spinel Fe2MnO4 / HSE06+D3 (remark: D3 may have made this false) / calculated band-gap energy: 1.56 eV [experiment: Fe2MnO4 (Fd-3m): optical gap 1.5 eV (nanostructure, 6 nm, diffuse reflectance)]
Al2Ca3As4 (C2/c) / the RPA on formation and cohesion (on r2SCAN's orbitals) / RPA formation energy: -1.09 eV per atom
NaMgMoF6 (P-31c) / r2SCAN+U / magnitude of e²qQ/h at the Mg site: 3.40 MHz / max. NQR freq. (Mg): 1.02 MHz / electric field gradient Vzz at Mo: 3.17 ×10²¹ V/m² / asymmetry parameter of the electric field gradient at Mo: 0.00 / magnitude of e²qQ/h at the Mo site: 1.68 MHz / max. NQR freq. (Mo): 0.505 MHz
CuAuWTe4 (P21/m) / DFT (r2SCAN) / mass density: 8.17 g/cm³ / decomposition energy ΔEd (compound minus competing phases): 122 meV/atom / E_coh: 3.47 eV per atom / electronic DOS g(EF): 0.47 per eV per atom
MgBaP2O7 (P21/c) / DFT (r2SCAN) / hull distance: 0.0 meV/atom / E_coh: 5.67 eV per atom / mass density: 3.73 g/cm³
Al2RuZr (P4/mmm) / DFT (r2SCAN) / n(Zr 4d) per atom summed over filled states: 3.2 / normalized first moment of the occupied Zr 4d projected density of states about EF: -1.58 eV / n(Ru 4d) per atom summed over filled states: 7.7 / normalized first moment of the occupied Ru 4d projected density of states about EF: -2.41 eV / n(Al 3p) per atom summed over filled states: 2.1 / normalized first moment of the occupied Al 3p projected density of states about EF: -3.29 eV
Ag$_{2}$MgSiSe$_{3}$S (#8), Er replacing Ag, at the allowed chemical potentials that minimize its formation energy / r2SCAN with HSE06 band edges (remark: further charges may be stable) / defect formation energy ΔHD,q (q = +2, EF = EV): 0.54 eV / defect formation energy ΔHD,q (q = +1, EF = EV): 2.00 eV / defect formation energy ΔHD,q (q = 0, EF = EV): 2.99 eV
Ag2BaO2 (I41/amd), point defect Ba_Ag / r2SCAN with HSE06 band edges / transition level ε(+/-) measured from the VBM: 2.81 eV
Zn11AuY (C2/m) / DFT (r2SCAN) / closest Zn–Zn contact distance: 2.54 angstrom / shortest Au–Zn distance: 2.58 angstrom / shortest Y–Zn distance: 3.14 angstrom
PtCs2S2 (Immm) / MACE-MPA-0+D3(BJ) (machine-learned potential) / minimum optical phonon frequency ω_min at the Γ point (imaginary modes negative): 38.44 1/cm
K2EuGeSe5 (P21/c) / hybrid DFT (HSE06) / total magnetic moment per atom: 0.78 Bohr magnetons per atom
Ir2Zr2La (I4/mmm), at 2 GPa / PET-MAD-S 1.6 (machine-learned potential) / minimum optical phonon frequency ω_min at the Γ point (imaginary modes negative): 62.39 1/cm
TlRb2Br3(001) (Immm), 21.5 Å film / TASK / surface ionization potential: 5.23 eV
AlAg (P4/nmm) / DFT (r2SCAN) / formation energy per atom: -0.03 eV per atom
GaAlCu2Sr2N2 (P21/m), 2 + 2 superlattice / DFT-PBEsol / formation energy per atom: -0.51 eV per atom
YScSbTe (R3m) / r2SCAN+rVV10 / interband contribution to ε2 at 0.5 eV: 4.5 / interband contribution to ε2 at 0.75 eV: 13 / interband contribution to ε2 at 1 eV: 14 / interband contribution to ε2 at 1.25 eV: 13 / interband contribution to ε2 at 1.5 eV: 7.9 / interband contribution to ε2 at 2 eV: 8.8
skutterudite Ru4LaSb12 / DFT (r2SCAN) / volume-specific absorption cross-section σ_abs/V of a small sphere in H₂O (400–700 nm): 7.1 μm²/μm³ / volume-specific absorption cross-section σ_abs/V of a small sphere in H₂O (700–1350 nm): 1.9 μm²/μm³
TlSbF6 (R-3), on the lattice of TlUF6 / TM / average electron effective mass: 1.02 m₀
CuNa5O2Se (P4/mmm) / DFT (r2SCAN) / C11: 75.0 GPa / C12: 10.8 GPa / C13: 24.9 GPa / C33: 91.4 GPa / C44: 12.3 GPa / C66: 18.6 GPa
HfS2 (R-3m) / r2SCAN+rVV10 with HSE06 band edges / n-type doping limit (E_CBM − EF): -1.22 eV
InLaBaO4 (Pca21) / DFT (r2SCAN) / n(In 5s) per atom summed over filled states: 0.5 / centroid of the occupied In 5s PDOS (E_VBM = 0): -4.78 eV / n(In 5p) per atom summed over filled states: 0.7 / centroid of the occupied In 5p PDOS (E_VBM = 0): -2.74 eV / n(O 2p) per atom summed over filled states: 5.0 / centroid of the occupied O 2p PDOS (E_VBM = 0): -1.43 eV
orthorhombic VCrO4 / r2SCAN+U / C44: 81.6 GPa / C55: 64.0 GPa / C66: 56.0 GPa
NbTaSc2O8 (Pnc2), at 8 GPa / DFT-PBEsol / calculated band-gap energy: 3.00 eV
Chevrel-phase Mo6NdSe8 / DFT-PBEsol / volume per atom: 20.0 A^3/atom
Pb2Cd2AsP2Sb (C2) / PET-MAD-S 1.6 (machine-learned potential) / formation energy per atom: 0.01 eV per atom
KLuRuH6 (F-43m) / DFT (r2SCAN) / formation energy per atom: -0.45 eV per atom
GdSF (P4/nmm), at 600 K / DFT (r2SCAN) / lattice contribution to the thermal conductivity along a within one grain of size 100 nm: 2.2 W/m·K / lattice contribution to the thermal conductivity along b within one grain of size 100 nm: 2.2 W/m·K / phonon thermal conductivity in the c direction inside one 100 nm grain: 1.8 W/m·K
ZnTi6As2 (P-62m) / DFT (r2SCAN) / D(EF): 0.71 per eV per atom
AlGa2RhSc3Ge2 (Amm2) / DFT (r2SCAN) / CIE L*: 75 / a*: 3 / b* value: -4 / metric chroma C*ab: 5
GaS (C2/m), two-dimensional structure, 3 layers / rVV10 / cleavage energy: 0.36 J/m^2
Ag2Si2O5 (Pbcn) / r2SCAN + SOC / Seebeck coefficient α at 900 K without doping: -799 μV/K
amorphous In2O3, Ge on In's site, mean over sites / hybrid DFT (HSE06) (remark: this method failed its lab check; a learned potential made the glass; only 1 of 6 sites gave a value) / transition level ε(+/0) measured from the VBM: 3.20 eV / transition level ε(+/0) measured down from the CBM: -1.29 eV / transition level ε(0/-) measured from the VBM: 2.03 eV / transition level ε(0/-) measured down from the CBM: -0.12 eV